3R-MoTe$_{2}$ by DFT (r2SCAN) → refractive index n$_{⊥}$ for polarisation normal to c 4.341, refractive index n$_{c}$ (E ∥ c) 2.933 [experimental value: MoTe2 (2H, P63/mmc): refractive index = 4.84 (at 1550 nm, in the basal plane, spectroscopic ellipsometry), refractive index = 3.3 (at 1550 nm, along c, spectroscopic ellipsometry)]